DFT results

## monoclinic Ca$_2$Pt$_2$GaSn$_3$ in Cm, at a pressure of 1.5 GPa
DFT (PBEsol) results
volume: 21.0 Å³/atom

## hexagonal AcAgHg in P$\bar{6}$m2
r2SCAN meta-GGA results
volume: 27.9 Å³/atom

## IrCl4F6 in P21/c, monoclinic
r2SCAN+rVV10 results
volume: 18.1 Å³/atom

## rhombohedral InPa$_3$O$_8$ in R$\bar{3}$m
r2SCAN+rVV10 results
volume: 14.8 Å³/atom

## α-tungsten semicarbide in P$\bar{3}$m1
HSE06 hybrid DFT results
volume: 12.4 Å³/atom

## CsCl-type HfRu
PET-OMATPES (a learned potential that was trained on r2SCAN), at its own relaxed structure and not DFT's results
volume: 16.8 Å³/atom
lab value: volume 16.90 Å³/atom (diffraction)

## rhombohedral Cd$_3$InAlO$_6$ in R3m
r2SCAN meta-GGA results
volume: 13.7 Å³/atom

## Zr$_2$AmF$_{12}$ in C2/m
r2SCAN meta-GGA results
volume: 13.1 Å³/atom

## orthorhombic AgCrGeS$_3$ in Cmcm
r2SCAN meta-GGA results
volume: 19.5 Å³/atom

## cubic MgZnAl$_4$O$_8$ in F$\bar{4}$3m, at a pressure of 8 GPa
MACE-MPA-0 (machine-learned potential) results
volume: 9.4 Å³/atom

## monoclinic Sc$_5$Ga$_4$ in C2/m
r2SCAN meta-GGA results
volume: 19.6 Å³/atom

## orthorhombic CaCo$_2$Ga$_5$ in Immm
r2SCAN meta-GGA results
volume: 16.5 Å³/atom

## rhombohedral Lu$_2$SnSe in R$\bar{3}$m
HISS results
volume: 26.0 Å³/atom

## orthorhombic Ba$_2$MgBiAs in Cmc2$_1$
r2SCAN+rVV10 results
volume: 36.0 Å³/atom

## trigonal Zr$_2$WMo$_3$N$_6$ in P312
r2SCAN+SOC results
volume: 10.7 Å³/atom

## trigonal ScTi$_2$Ru$_3$ in P$\bar{3}$m1
r2SCAN meta-GGA results
volume: 15.0 Å³/atom

## orthorhombic PdNiAuIn in Pmmm, -3% equibiaxial strain in (001)
SevenNet-0 (machine-learned potential) results
remark: doubtful: it relaxed to a cell whose proportions differ from the given one's by over 8%
volume: 15.8 Å³/atom

## hexagonal antimony selenide bromide in P6$_3$mc
MACE-MPA-0+D3(BJ) (machine-learned potential) results
volume: 30.6 Å³/atom

## Mg3Au4Al in P4/mmm
mBEEF results
volume: 16.6 Å³/atom

## B2 LuIr in Pm-3m
revPBE+D3 results
volume: 18.1 Å³/atom
lab value: volume 18.46 Å³/atom (diffraction)

## hexagonal BaAu$_4$Sn$_6$ in P$\bar{6}$m2
r2SCAN meta-GGA results
volume: 24.9 Å³/atom

## orthorhombic CsK$_2$BSe$_3$ in Pmmn
r2SCAN+rVV10 results
volume: 34.7 Å³/atom

## NaPuBr6 in R-3, rhombohedral
r2SCAN+rVV10 results
volume: 32.1 Å³/atom

## rhombohedral FeTi$_3$Te$_6$ in R$\bar{3}$
r2SCAN meta-GGA results
volume: 25.3 Å³/atom